Crystal; Space group; System; expt.; Theory; Remark; Result
Cs2KMoOF5; I4mm; -; -; r²SCAN; the magnetic order is undecided; "largest atomic moment 0.90 μB; magnetisation 0.00 T; lead of parallel spins over the best other order -1 meV per magnetic atom"
Sr4PdO6; R-3c; -; -; r²SCAN; -; "shear modulus 56.0 GPa; Young's modulus 142 GPa; Poisson ratio 0.27; density 5.65 g/cm³; hydrostatic bulk modulus 103 GPa; universal anisotropy index 0.16"
RhSnSbO6; P4_2nm; -; -; r²SCAN; -; electronic permittivity by r2SCAN 5.44
InSiTe3; P-31m; -; -; r2SCAN+rVV10; -; "electron mass (in the ab plane) 0.36 m_e; electron mass (along c) 0.33 m_e"
ZrTa5; Cmmm; -; -; r²SCAN; -; "mean Bader basin volume (Zr) 15.3 Å³; mean Bader basin volume (Ta) 19.5 Å³"
P6_3/mmc Ta3AlC2(0001) on Pbcn CaNb2O6(010); -; -; -; r2SCAN+rVV10; -; "shortest distance across 2.07 Å; interface dipole 0.66 eV"
GeBrF; P2_1/m; -; -; r2SCAN+rVV10; -; electron effective mass 0.37 m_e
Ni12GaB5; Immm; -; -; r²SCAN; -; "mean Bader basin volume (Ni) 10.0 Å³; mean Bader basin volume (Ga) 10.9 Å³; mean Bader basin volume (B) 6.8 Å³"
langasite-type Ba3Zn3(TeO6)(PO4)2; -; holes; -; r2SCAN + SOC; -; "Seebeck coefficient at 300 K (doping 1e+18 per cm³) 697 μV/K; Seebeck coefficient at 300 K (doping 1e+19 per cm³) 498 μV/K; Seebeck coefficient at 300 K (doping 1e+20 per cm³) 300 μV/K; Seebeck coefficient at 300 K (doping 1e+21 per cm³) 106 μV/K"
Eu2MnH6; Fm-3m; -; -; r²SCAN; -; "mean Bader charge (Eu) 1.47 e; mean Bader charge (Mn) 0.58 e; mean Bader charge (H) -0.59 e"
Rb2BaMgBi2; Pmc2_1; -; -; r2SCAN+rVV10; -; "energy above hull 22 meV/atom; cohesive energy 2.55 eV/atom; density 5.32 g/cm³; formation energy with spin-orbit coupling -0.738 eV/atom"
CsCl-type LiHg; Pm-3m; -; -; r²SCAN; metallic, and in good metals electrons carry most of the heat; "bulk over shear modulus 1.94; longitudinal sound speed 2.52 km/s; transverse sound speed 1.39 km/s; mean sound speed 1.55 km/s; Debye temperature 177 K; minimum lattice thermal conductivity 0.43 W/(m K)"
Pb6Te3Se2S; Pmm2; -; -; HSE; -; theoretical band gap 0.8 eV
CaWO4 (calcium tungstate); P2/c; -; CaWO4 (I41/a): volume = 13.04 Å³/atom (298 K, diffraction); PET-MAD-S 1.6 (machine-learned potential); -; volume 13 Å³/atom
Ba12SrCa6; R-3; -; -; r²SCAN; -; formation energy 0.0 eV/atom
Na5UTe5; C2/m; -; -; HSE; -; theoretical least direct gap 1.08 eV